First-principles data

Within r2SCAN+rVV10, monoclinic K3GdBr6 (C2, #5) is found to have a Gd local moment of 6.97 μ_B.

Within r2SCAN, LaScMg2 (P4/mmm) is found to have a La local moment of 0.17 μ_B and a Sc local moment of -0.19 μ_B.

Within r2SCAN, orthorhombic Ta5Mn6Al (Immm, #71) is found to have an Al local moment of -0.03 μ_B.

hexagonal Sc2Ga (P63/mmc, #194) was studied in r2SCAN, where its Ga local moment equals -0.06 μ_B.

monoclinic Na3PaNp2Se6 (C2/m, #12) was studied in r2SCAN+rVV10, where its Pa local moment equals 1.25 μ_B and its Np local moment equals 3.81 μ_B.

tetragonal TiFe2B2 (I4/mmm, #139) was studied in r2SCAN, where its Ti local moment equals -0.05 μ_B, its Fe local moment equals 2.02 μ_B and its B local moment equals -0.05 μ_B.

Within r2SCAN+U, rhombohedral LiCr2VO6 (R3, #146) is found to have a V local moment of 0.24 μ_B.

Cs3RbMn2Cl9 (P-3m1) was studied in r2SCAN+U+rVV10, where its Mn local moment equals 4.18 μ_B.

Within r2SCAN, TaMnFeIr (F-43m) is found to have a Ta local moment of -0.24 μ_B, a Mn local moment of 3.64 μ_B, a Fe local moment of 1.64 μ_B and an Ir local moment of 0.27 μ_B.

Within r2SCAN+U, monoclinic Zn2MnV3O8 (C2/m, #12) is found to have a Mn local moment of 3.44 μ_B.

Within r2SCAN, tetragonal Fe2Co5Ir (I4/mmm, #139) is found to have a Fe local moment of 3.00 μ_B and an Ir local moment of 0.85 μ_B.

Cs2KZnF6 (Fm-3m) was studied in r2SCAN, where its Zn local moment equals 0.27 μ_B and its F local moment equals 0.12 μ_B.

Within r2SCAN, monoclinic Hf2V3Ga4 (P21/c, #14) is found to have a Hf local moment of -0.12 μ_B.

tetragonal Hf3VPd12 (P4/mmm, #123) was studied in r2SCAN, where its V local moment equals 1.89 μ_B.

bilayer manganite Sr2LaMn2O7 was studied in r2SCAN+U, where its Mn local moment equals 3.05 μ_B. Experiment gives Sr2LaMn2O7 (I4/mmm) an ordered moment of 2.63 μB (bilayer Ruddlesden-Popper, tetragonal, type-A AFM, for Mn, 20 K, single crystal neutron diffraction).

monoclinic Sr2NiV11O22 (Pm, #6) was studied in r2SCAN+U, where its Ni local moment equals -1.61 μ_B.

hexagonal Y2MnAl3 (P63/mmc, #194) was studied in r2SCAN, where its Y local moment equals -0.04 μ_B, its Mn local moment equals 3.79 μ_B and its Al local moment equals -0.05 μ_B.

Within r2SCAN+U, rhombohedral Li2Ni3AsO8 (R-3, #148) is found to have a Ni local moment of 0.96 μ_B.

cubic Sc12Ni6Pt (Im-3, #204) was studied in r2SCAN, where its Sc local moment equals 0.11 μ_B and its Ni local moment equals 0.05 μ_B.

Within r2SCAN+U, rhombohedral CrTa3(PO4)6 (R3, #146) is found to have a Cr local moment of 2.43 μ_B.

Within r2SCAN+rVV10, monoclinic IrCl4F6 (P21/c, #14) is found to have an Ir local moment of 1.09 μ_B.

Within r2SCAN, cubic Ta6MnAl (Pm-3, #200) is found to have a Ta local moment of -0.19 μ_B and a Mn local moment of 3.00 μ_B.

Within r2SCAN, tetragonal Pu3V2N6 (I4/mmm, #139) is found to have a V local moment of 0.26 μ_B.

Within r2SCAN+U+rVV10, cubic Cs4KMn3Br12 (Im-3m, #229) is found to have a Mn local moment of 4.35 μ_B.

Within r2SCAN, triclinic NaEuP3O9 (P-1, #2) is found to have a Eu local moment of 6.76 μ_B.

Within r2SCAN, MnCu4 (I4/m) is found to have a Mn local moment of 3.83 μ_B and a Cu local moment of 0.05 μ_B.

monoclinic Eu2Nb2O7 (C2/m, #12) was studied in r2SCAN, where its Eu local moment equals 6.56 μ_B and its Nb local moment equals 0.09 μ_B.

Within r2SCAN, trigonal La6MnSn2S14 (P3, #143) is found to have a Mn local moment of 4.34 μ_B.

monoclinic Tl3PuBr6 (P21/c, #14) was studied in r2SCAN+U, where its Pu local moment equals 4.81 μ_B.

orthorhombic Y2Fe5B4 (Fmmm, #69) was studied in r2SCAN, where its Y local moment equals -0.08 μ_B.

Within r2SCAN, AgMn2Se4 (P2/m) is found to have an Ag local moment of -0.06 μ_B.

orthorhombic RbNiNp2S4 (Cmcm, #63) was studied in r2SCAN, where its Ni local moment equals -0.64 μ_B and its Np local moment equals 3.49 μ_B.